We ran r²SCAN on LiSrC$_{3}$O$_{3}$N$_{3}$ in C2/c, No. 15 and found that its formation energy is -1.3 eV atom⁻¹.
When V5NiIr4 in P4/mmm is calculated with r²SCAN, the formation energy is -0.5 eV atom⁻¹.
When YPtAg in Cmcm, No. 63 is calculated with BEEF-vdW (remark: doubtful: it includes the strain energy of another functional's geometry), the formation energy is -0.8 eV atom⁻¹.
When Cu$_{3}$TaSe$_{3}$S in R3m, No. 160 is calculated with r²SCAN, the formation energy is -0.6 eV atom⁻¹.
When Ag$_{2}$Se in I4$_{1}$32, No. 214 is calculated with r²SCAN, the formation energy is -0.1 eV atom⁻¹. In the lab, Ag2Se (α (naumannite), P212121) shows a formation enthalpy of -42.73 kJ/mol, or -0.1476 eV/atom (solid-state EMF cell).
When Ba6AgAs in P-31c is calculated with r²SCAN, the formation energy is -0.4 eV atom⁻¹.
When Cd$_{2}$Hg$_{2}$ZnTe$_{5}$ in I-4m2, No. 119 is calculated with BLYP (remark: doubtful: it includes the strain energy of another functional's geometry), the formation energy is -0.3 eV atom⁻¹.
We ran r²SCAN on Cs$_{4}$TeO$_{5}$ in C2, No. 5 and found that its formation energy is -1.5 eV atom⁻¹.
We ran r2SCAN+rVV10 on CsRbAg$_{2}$HfTe$_{4}$ in P2, No. 3 and found that its formation energy is -0.9 eV atom⁻¹.
We ran r2SCAN+rVV10 on LiBe2GaSe4 in I-42m and found that its formation energy is -1.0 eV atom⁻¹.
We ran r2SCAN+rVV10 on Mg$_{3}$MnTe$_{4}$ in P-4m2, No. 115 and found that its formation energy is -0.9 eV atom⁻¹.
We ran PET-MAD-S 1.6 (machine-learned potential) on Al$_{4}$NAs$_{2}$Sb in I-4, No. 82 and found that its formation energy is -0.5 eV atom⁻¹.
We ran r²SCAN on Y$_{2}$S$_{3}$ in P-3m1, No. 164 and found that its formation energy is -2.3 eV atom⁻¹. In the lab, Y2S3 (P21/m) shows a formation enthalpy of -1180 kJ/mol (298 K).
When a random solid solution of Ag$_{0.75}$Cu$_{0.25}$AlTe$_{2}$ in I-42d, No. 122 is calculated with r2SCAN+rVV10, the formation energy is -0.4 eV atom⁻¹.
We ran r2SCAN+rVV10 on CeSeBr in P2$_{1}$/c, No. 14 and found that its formation energy is -2.2 eV atom⁻¹.
When quaternary Heusler MnCoNiSn is calculated with r²SCAN, the formation energy is -0.2 eV atom⁻¹.
When Zn$_{2}$Mo$_{3}$O$_{8}$ in P6$_{3}$mc, No. 186 is calculated with HSE, the formation energy is -1.8 eV atom⁻¹.
When cubic Lu$_{2}$O$_{3}$ is calculated with SCAN, the formation energy is -3.8 eV atom⁻¹. When it is measured, the formation enthalpy is -1877 kJ/mol, or -3.891 eV/atom (powder, 298.15 K, assessed combustion calorimetry).
We ran r²SCAN on Ti$_{4}$FeZn in P4/mmm, No. 123 (remark: doubtful: it includes the strain energy of another functional's geometry) and found that its formation energy is -0.2 eV atom⁻¹.
When ScTeBr in C2/m, No. 12 is calculated with HSE06+D3(BJ), the formation energy is -1.6 eV atom⁻¹.
When LiSmTe2 in R-3m is calculated with r²SCAN (remark: doubtful: the cell isn't fully relaxed), the formation energy is -1.4 eV atom⁻¹.
We ran r²SCAN on NaRa$_{2}$IrO$_{6}$ in Fm-3m, No. 225 and found that its formation energy is -1.9 eV atom⁻¹.
We ran r²SCAN on PtAg$_{6}$ in R-3m, No. 166 and found that its formation energy is 0.0 eV atom⁻¹.
When HfZr5C3N3 in P3m1 is calculated with r²SCAN, the formation energy is -1.4 eV atom⁻¹.
We ran r²SCAN on NiPt3Al2 in Cmmm and found that its formation energy is -0.8 eV atom⁻¹.
We ran r²SCAN on La$_{2}$RhZn in P2$_{1}$/m, No. 11 and found that its formation energy is -0.6 eV atom⁻¹.
We ran r²SCAN on Mn$_{2}$NiCu$_{5}$ in P4/mmm, No. 123 and found that its formation energy is 0.0 eV atom⁻¹.
We ran PET-MAD-S 1.6 (machine-learned potential) on Nb4GaC3 in P63/mmc and found that its formation energy is -0.7 eV atom⁻¹.
When MgCdZnHgSe$_{4}$ in Pmm2, No. 25 is calculated with SCAN+rVV10, the formation energy is -0.7 eV atom⁻¹.
When Rb2TeI6 in Fm-3m is calculated with r2SCAN+rVV10, the formation energy is -0.9 eV atom⁻¹.
We ran MACE-MPA-0 (machine-learned potential) on CoCu4Al2 in I4mm and found that its formation energy is 0.0 eV atom⁻¹.
When BaMn$_{2}$Sb$_{2}$ in I4/mmm, No. 139 is calculated with r²SCAN, the formation energy is -0.7 eV atom⁻¹.